Computed values

Within DFT (r2SCAN), Li on Mg's site next to interstitial H in MgO [Fm-3m] is found to have a metastable ε(0/1−) − Ev of 5.49 eV and a metastable ε(1−/2−) − Ev of 4.12 eV.
tetragonal RbCaSb [P4/nmm] was studied in r2SCAN+rVV10 and r2SCAN, where its mean LO phonon frequency ωLO equals 14 meV.
Within DFT-PBEsol, a monoclinic Pb4SnSe4Te(010) slab [Cm] (4.3 Å thick layer) is found to have a computed band gap Eg of 1.28 eV. In the lab, bulk Pb4SnSe4Te (alloy, Fm-3m) shows a band gap of 0.14 eV (300 K, handbook value).
Within r2SCAN+SOC, triclinic C18H10F2N2O [P-1] is found to have a VB spin splitting of 0.00 meV, a valence-band linear Rashba/Dresselhaus spin-splitting coefficient of 0.00 eV Å, a SOC-induced conduction-band spin splitting of 0.00 meV and a spin-splitting coefficient αCB of 0.00 eV Å.
Within DFT (r2SCAN), Li6Hf2O7 [C2/c] is found to have an average volume per atom of 10.2 Å3/atom.
tetragonal TiAlN [I-4m2] was studied in DFT (r2SCAN) (remark: doubtful: the average over energy may be far from the value at the Fermi level itself, and can even change the other way), where its DOS near EF (about ±0.4 eV) equals 0.540 states/eV per atom.
Within r2SCAN with HSE06 band edges, the point defect Ca_i in cubic Ca2Ge [Fm-3m] (at the allowed chemical potentials that minimize its formation energy) (remark: further charges may be stable) is found to have an E_form (EF at midgap) of -0.20 eV.
Within DFT (r2SCAN), monoclinic Zr2Ni2Si [C2/c] is found to have an interband part of Im ε(ω) at a photon energy of 3 eV of 13 and an interband part of Im ε(ω) at a photon energy of 5 eV of 9.4.